ZrTi2NbN4 (P2/m) by r²SCAN -> magnitude of the Nb quadrupole coupling constant 8.33 MHz, highest-frequency Nb NQR line 1.32 MHz
VO2 (I4/m) by r²SCAN+U -> K<sub>0</sub> 170 GPa; vs measured: VO2 (monoclinic M1, P21/c): bulk modulus = 194 GPa (single crystal, 300 K, single-crystal XRD equation of state)
Ba3MgSi2O8 (P-3), at 300 K by r²SCAN -> κ<sub>lat</sub> 1.0 W/(m·K), isotopically pure κ<sub>ph</sub> 1.0 W/(m·K), lattice thermal conductivity at a grain size of 100 nm 1.0 W/(m·K), phonon thermal diffusivity 0.47 mm²/s, volumetric specific heat at constant volume 2.18 MJ/(m³ K)
BaWF<sub>8</sub> (Pna2<sub>1</sub>) by r²SCAN -> volume 14.3 Å³/atom
C<sub>12</sub>H<sub>10</sub>Cl<sub>2</sub>ZnN<sub>2</sub>O<sub>4</sub> (P-1) by rVV10 -> enthalpy of formation -0.48 eV atom⁻¹
Li6TePo2 (Immm) by HSE06+BSE -> real part of the complex refractive index at 589 nm with excitonic effects 2.745
La<sub>4</sub>MgPd<sub>15</sub> (P4/mmm) by r²SCAN -> Mg–Pd nearest-neighbor distance 2.77 angstrom, NN Pd–Pd separation 2.77 angstrom, La–Pd nearest-neighbor distance 2.94 angstrom
C12H22CoN4O6 (P-1) by HSE06 -> theoretical lowest direct bandgap 4.74 eV
Pt<sub>3</sub>Sn (111)/1L WSe<sub>2</sub> junction by r²SCAN+rVV10 -> work per unit area to rigidly separate the interface 0.782 J/m^2, vertical separation d<sub>z</sub> at the interface 2.769 angstrom, contact work function 5.253 eV, vacuum level change (sheet-covered minus bare surface) -0.787 eV
Sr<sub>2</sub>Ca<sub>2</sub>SbAsO (I4mm) by r²SCAN+rVV10 -> average on-site harmonic force constant for strontium 67 N/m, average on-site harmonic force constant for calcium 104 N/m, average on-site harmonic force constant for antimony 90 N/m, average on-site harmonic force constant for arsenic 72 N/m, average on-site harmonic force constant for oxygen 105 N/m
Hf<sub>2</sub>V<sub>3</sub>Ni (R-3m) by r²SCAN (remark: metallic, and in good metals electrons carry most of the heat) -> Wiedemann–Franz electronic thermal conductivity at 300 K 12 W/(m·K), ratio of bulk modulus to shear modulus 2.42, speed of longitudinal sound waves 5.06 km s⁻¹, transverse acoustic velocity 2.62 km s⁻¹, mean sound speed 2.93 km s⁻¹, θ<sub>Debye</sub> 350 K, minimum phonon thermal conductivity 0.92 W/(m·K)
Hf<sub>2</sub>CSi (P6<sub>3</sub>/mmc) by r²SCAN -> density of states within about 0.2 eV of the Fermi energy 0.320 states/eV per atom
Ba<sub>4</sub>SiBr<sub>4</sub> (C2/m) by r²SCAN+rVV10 -> hole effective mass along the b axis 0.67 m0, m<sub>h</sub>* at 25° from [101] 6.1 m0
In<sub>3</sub>GaP<sub>3</sub>As (Cm), +2.4% biaxial strain parallel to (001) by PET-MAD-S 1.6 (machine-learned potential) -> volume 25.6 Å³/atom
La2Fe3IrGe4 (P-4m2) by r²SCAN -> La 5d orbital occupancy per atom 2.2, lanthanum 5d band centre (filled states only, Fermi level at zero) -2.71 eV, La 4f orbital occupancy per atom 0.2, lanthanum 4f band centre (filled states only, Fermi level at zero) -1.94 eV, Fe 3d orbital occupancy per atom 6.7, iron 3d band centre (filled states only, Fermi level at zero) -2.73 eV
Mn2O3 (R-3) by HSE06 -> theoretical lowest direct bandgap 1.38 eV; vs measured: Mn2O3 (ζ, perovskite, P-1): band gap = 0.45 eV (direct)